orthorhombic SiS₂ / r2SCAN+rVV10 / total magnetic moment per atom: 0.00 Bohr magnetons per atom
beta-MgPd₃ / EAM (force field) / lowest q = 0 optical phonon frequency ν_opt (minus sign if imaginary): 117.0 cm-1
trigonal As2 S1 Zr2 in P3̄m1 / r2SCAN+rVV10 / enthalpy of formation: -1.05 eV atom⁻¹
cubic Nb3 W1 in Fm3̄m / PBEsol / average DOS within approximately ±0.4 eV of the Fermi level: 1.038 states/eV per atom
BaHfTeSe2 in Pnma / r2SCAN+rVV10 / total magnetic moment per atom: 0.00 Bohr magnetons per atom
hcp Pb in P63/mmc / WC / calculated energy band gap: 0.00 eV [measured: Pb (Fm-3m): band gap = 0 eV (a metal, no gap)]
monoclinic Ge1 Rb2 S3 in C2/m, temperature: 300 / r2SCAN / lattice thermal conductivity along the most conductive direction at 300 K (BTE, r2SCAN): 0.62 W/(m·K) / lattice thermal conductivity along the least conductive direction at 300 K (BTE, r2SCAN): 0.42 W/(m·K) / ratio of κ_L in the most conductive direction to that in the least conductive at 300 K (Boltzmann transport, r²SCAN): 1.49 / isotropic average of the lattice thermal conductivity tensor at 300 K without isotopic disorder (phonon Boltzmann equation, r2SCAN meta-GGA): 0.54 W/(m·K) / mean relative phonon linewidth at 300 K (r2SCAN): 7.0 % / off-diagonal share of κ_lat at 300 K with the r2SCAN meta-GGA: 27 %
rock-salt HfN, uniaxial strain ∥ [110]: +1.6% / PBEsol / lowest q = 0 optical phonon frequency ν_opt (minus sign if imaginary): 489.1 cm-1 / dimensionless electron–phonon coupling λ_el-ph: 0.730 / electron mean free path λ (300 K): 5.884 nm
orthorhombic Al2 Ga1 N3 in Immm / PBE+D3(BJ) / electron band mass: 0.37 mₑ
orthorhombic Cs1 In1 Ra1 Te3 in Cmcm / PBE / enthalpy of formation: -1.03 eV atom⁻¹
monoclinic Al9 Nb2 Ti1 in C2/m, neutral vacant aluminum site (VAl) (site 4 of 4), relative to the pure elements, supercell of 24 atoms / SevenNet-l3i5 (machine-learned potential) / E_form: 1.85 eV
rhombohedral Al2 La1 Lu1 O6 in R32, (0001) plane strained biaxially by +3% / r2SCAN / calculated energy band gap: 5.31 eV